compound	symmetry	case	method	remark	result	experimental value
CuHgSeCl	Pbam	-	r2SCAN	-	phonon entropy at 50 K 38.8 J/(mol K); phonon entropy at 100 K 82.0 J/(mol K); phonon entropy at 200 K 140.8 J/(mol K); phonon entropy at 298 K 178.4 J/(mol K); phonon entropy at 600 K 246.4 J/(mol K); phonon entropy at 1000 K 297.2 J/(mol K)	-
rhombohedral Mg$_{4}$SiGe	No. 166	-	r2SCAN	-	lowest optical-branch frequency at the BZ center (negative for an imaginary mode) 111.6 1/cm; orientation-averaged linear thermal expansion coefficient α$_{L}$(300 K) 13.85 ppm/K; linear thermal expansion coefficient perpendicular to the c axis at 300 K 14.02 ppm/K; linear thermal expansion coefficient parallel to the c axis at 300 K 13.49 ppm/K; average Grüneisen parameter at 300 K 1.355; C$_{p}$ at 300 K 138.48 J/(mol K)	-
tetragonal NbVRh$_{2}$	No. 123	-	r2SCAN	-	E_above_hull 11 meV atom⁻¹; E$_{coh}$ 5.95 eV per atom; N(E$_{F}$) 0.56 per eV per atom; band value of the electronic specific heat coefficient 5.24 mJ/(mol K²); calculated density 9.94 g/cm3	-
tetragonal Sr$_{3}$SiO$_{5}$ (tristrontium silicate)	No. 130	-	r2SCAN	-	phonon entropy at 50 K 17.1 J/(mol K); phonon entropy at 100 K 62.1 J/(mol K); phonon entropy at 200 K 145.8 J/(mol K); phonon entropy at 298 K 210.6 J/(mol K); phonon entropy at 600 K 345.6 J/(mol K); phonon entropy at 1000 K 454.5 J/(mol K)	-
delafossite PdCoO$_{2}$	No. 166	-	PET-OMAD-S (machine-learned potential)	-	lowest optical-branch frequency at the BZ center (negative for an imaginary mode) 153.4 1/cm; orientation-averaged linear thermal expansion coefficient α$_{L}$(300 K) 5.851 ppm/K; linear thermal expansion coefficient perpendicular to the c axis at 300 K 6.595 ppm/K; linear thermal expansion coefficient parallel to the c axis at 300 K 4.362 ppm/K; average Grüneisen parameter at 300 K 1.290; C$_{p}$ at 300 K 71.68 J/(mol K)	-
tetragonal LaNiCuSi$_{2}$	No. 129	-	PBEsol+DMFT	-	Sommerfeld coefficient γ 4.550 mJ/(mol K²)	-
Sc5Bi3N	P63/mcm	-	r2SCAN	-	E_above_hull 93 meV atom⁻¹; E$_{coh}$ 4.52 eV per atom; N(E$_{F}$) 0.66 per eV per atom; band value of the electronic specific heat coefficient 14.04 mJ/(mol K²); calculated density 7.49 g/cm3; formation energy with SOC -0.962 eV per atom	-
cubic Mn$_{3}$Zn$_{2}$N	No. 213	-	r2SCAN	-	E_above_hull 22 meV atom⁻¹; E$_{coh}$ 3.19 eV per atom; N(E$_{F}$) 0.45 per eV per atom; band value of the electronic specific heat coefficient 6.30 mJ/(mol K²); calculated density 7.19 g/cm3	-
orthorhombic Ta$_{5}$Nb	No. 65	-	r2SCAN	-	E_above_hull 8 meV atom⁻¹; E$_{coh}$ 7.70 eV per atom; N(E$_{F}$) 1.27 per eV per atom; band value of the electronic specific heat coefficient 17.94 mJ/(mol K²); calculated density 15.3 g/cm3; formation energy with SOC -0.003 eV per atom	-
tetragonal ZrNi$_{2}$Ga$_{5}$	No. 139	-	r2SCAN	-	E_above_hull 40 meV atom⁻¹; E$_{coh}$ 4.12 eV per atom; N(E$_{F}$) 0.31 per eV per atom; band value of the electronic specific heat coefficient 5.84 mJ/(mol K²); calculated density 7.98 g/cm3	-
orthorhombic MgPd$_{4}$P$_{2}$	No. 65	-	r2SCAN	-	E_above_hull 35 meV atom⁻¹; E$_{coh}$ 4.14 eV per atom; N(E$_{F}$) 0.33 per eV per atom; band value of the electronic specific heat coefficient 5.39 mJ/(mol K²); calculated density 7.85 g/cm3	-
wurtzite InN	P63mc	-	r2SCAN	-	heat capacity C$_{v}$ at 50 K 9.0 J/(mol K); heat capacity C$_{v}$ at 100 K 18.8 J/(mol K); heat capacity C$_{v}$ at 200 K 31.2 J/(mol K); heat capacity C$_{v}$ at 298 K 38.8 J/(mol K); heat capacity C$_{v}$ at 600 K 46.6 J/(mol K); heat capacity C$_{v}$ at 1000 K 48.6 J/(mol K)	heat capacity 9.96 cal/(mol K) (298.15 K)
orthorhombic ScTiB$_{4}$	No. 71	-	r2SCAN	-	E_above_hull 20 meV atom⁻¹; E$_{coh}$ 6.57 eV per atom; N(E$_{F}$) 0.21 per eV per atom; band value of the electronic specific heat coefficient 3.00 mJ/(mol K²); calculated density 4.08 g/cm3	-
tetragonal Ni$_{4}$Zn$_{3}$Si	No. 123	-	r²SCAN, harmonic	-	upper edge divided by lower edge of the lowest-frequency gap in the r2SCAN phonon spectrum (set to 1 without a gap) 1.14; vibrational zero-point energy at the r²SCAN level 36.5 meV atom⁻¹; S$_{vib}$(298 K, r2SCAN) 234.4 J/(mol K)	-
orthorhombic Mg$_{3}$Pt$_{2}$Si$_{2}$	No. 57	-	r2SCAN	-	E_above_hull 0.0 meV atom⁻¹; E$_{coh}$ 4.41 eV per atom; N(E$_{F}$) 0.25 per eV per atom; band value of the electronic specific heat coefficient 4.06 mJ/(mol K²); calculated density 7.07 g/cm3; formation energy with SOC -0.707 eV per atom	-
Ba3V2O8	R-3m	-	r2SCAN	-	phonon entropy at 50 K 42 J/(mol K); phonon entropy at 100 K 117 J/(mol K); phonon entropy at 200 K 243 J/(mol K); phonon entropy at 298 K 337 J/(mol K); phonon entropy at 600 K 533 J/(mol K); phonon entropy at 1000 K 690 J/(mol K)	-
tetragonal Pb$_{2}$BeSi$_{2}$O$_{7}$	No. 113	-	a learned potential, harmonic, at constant volume, without any electrons' part, on a structure that the potential relaxed and DFT didn't	-	harmonic vibrational heat capacity at T = 298 K using a machine-learning force field (MLFF) 204 J/(mol K)	-
Y2Pt4In3Sn	P-4m2	-	r2SCAN	-	E_above_hull 176 meV atom⁻¹; E$_{coh}$ 4.93 eV per atom; N(E$_{F}$) 0.33 per eV per atom; band value of the electronic specific heat coefficient 7.7 mJ/(mol K²); calculated density 11.03 g/cm3; formation energy with SOC -0.769 eV per atom	-
β-Ti3Au	Pm-3n	-	r2SCAN	-	E_above_hull 0.0 meV atom⁻¹; E$_{coh}$ 4.76 eV per atom; N(E$_{F}$) 0.85 per eV per atom; band value of the electronic specific heat coefficient 7.96 mJ/(mol K²); calculated density 8.61 g/cm3; formation energy with SOC -0.424 eV per atom	-
tetragonal PrAuBi$_{2}$	No. 129	-	r²SCAN+rVV10	4f levels left out	E_above_hull 52 meV atom⁻¹; N(E$_{F}$) 0.34 per eV per atom; band value of the electronic specific heat coefficient 3.20 mJ/(mol K²); calculated density 11.59 g/cm3; formation energy with SOC -0.654 eV per atom	-
BeSiSb2	I-42d	-	r²SCAN+rVV10	-	phonon entropy at 50 K 13.6 J/(mol K); phonon entropy at 100 K 38.4 J/(mol K); phonon entropy at 200 K 79.6 J/(mol K); phonon entropy at 298 K 111.2 J/(mol K); phonon entropy at 600 K 174.8 J/(mol K); phonon entropy at 1000 K 224.4 J/(mol K)	-
orthorhombic BiSc$_{6}$Se$_{4}$	No. 63	-	r2SCAN	-	E_above_hull 45 meV atom⁻¹; E$_{coh}$ 4.79 eV per atom; N(E$_{F}$) 0.71 per eV per atom; band value of the electronic specific heat coefficient 18.5 mJ/(mol K²); calculated density 5.52 g/cm3; formation energy with SOC -1.461 eV per atom	-
tetragonal Sr$_{7}$Sb$_{3}$O$_{2}$	No. 139	-	r²SCAN+rVV10	-	E_above_hull 53 meV atom⁻¹; E$_{coh}$ 4.12 eV per atom; N(E$_{F}$) 0.29 per eV per atom; band value of the electronic specific heat coefficient 8.3 mJ/(mol K²); calculated density 4.88 g/cm3; formation energy with SOC -1.814 eV per atom	-
monoclinic CuAu	No. 12	-	r2SCAN	-	E_above_hull 16 meV atom⁻¹; E$_{coh}$ 3.70 eV per atom; N(E$_{F}$) 0.25 per eV per atom; band value of the electronic specific heat coefficient 1.18 mJ/(mol K²); calculated density 14.89 g/cm3; formation energy with SOC -0.050 eV per atom	CuAu (tetra-auricupride, P4/mmm): density 15.03 g/cm³; CuAu (P4/mmm): formation enthalpy -18 kJ/mol (at 320 K, by liquid tin solution calorimetry)
cubic Pd$_{3}$VS$_{4}$	No. 215	-	r2SCAN	-	E_above_hull 135 meV atom⁻¹; E$_{coh}$ 4.16 eV per atom; N(E$_{F}$) 1.27 per eV per atom; band value of the electronic specific heat coefficient 24.00 mJ/(mol K²); calculated density 4.57 g/cm3	-
tetragonal Ru$_{2}$Ir$_{9}$Co	No. 123	-1% biaxial strain in the (100) plane	PBEsol+DMFT	-	Sommerfeld coefficient γ 27.68 mJ/(mol K²)	-
orthorhombic YZr$_{2}$Sn	No. 63	-	r2SCAN	-	E_above_hull 0.0 meV atom⁻¹; E$_{coh}$ 5.23 eV per atom; N(E$_{F}$) 0.48 per eV per atom; band value of the electronic specific heat coefficient 4.48 mJ/(mol K²); calculated density 6.29 g/cm3; formation energy with SOC -0.544 eV per atom	-
Sc4Sn	Imma	-	r2SCAN	-	E_above_hull 103 meV atom⁻¹; E$_{coh}$ 4.18 eV per atom; N(E$_{F}$) 0.75 per eV per atom; band value of the electronic specific heat coefficient 8.85 mJ/(mol K²); calculated density 4.30 g/cm3; formation energy with SOC -0.304 eV per atom	-
orthorhombic Ni$_{5}$Pt$_{6}$As	No. 71	-	r2SCAN	-	E_above_hull 77 meV atom⁻¹; E$_{coh}$ 5.13 eV per atom; N(E$_{F}$) 0.86 per eV per atom; band value of the electronic specific heat coefficient 24.2 mJ/(mol K²); calculated density 15.77 g/cm3; formation energy with SOC -0.096 eV per atom	-
MnTi2GeO6	P-3	-	PET-OMat, harmonic, at constant volume, on a structure that the potential relaxed and DFT didn't	-	harmonic vibrational heat capacity at T = 298 K using a machine-learning force field (MLFF) 196 J/(mol K)	-
tetragonal BiMnOsO$_{6}$	No. 102	-	r²SCAN+U	-	E_above_hull 102 meV atom⁻¹; N(E$_{F}$) 0.20 per eV per atom; band value of the electronic specific heat coefficient 4.32 mJ/(mol K²); calculated density 8.04 g/cm3; formation energy with SOC -1.363 eV per atom	-
monoclinic MgBe$_{2}$Se$_{3}$	No. 9	-	r2SCAN	-	heat capacity C$_{v}$ at 50 K 28.8 J/(mol K); heat capacity C$_{v}$ at 100 K 64.8 J/(mol K); heat capacity C$_{v}$ at 200 K 107.4 J/(mol K); heat capacity C$_{v}$ at 298 K 126.6 J/(mol K); heat capacity C$_{v}$ at 600 K 142.8 J/(mol K); heat capacity C$_{v}$ at 1000 K 147.0 J/(mol K)	-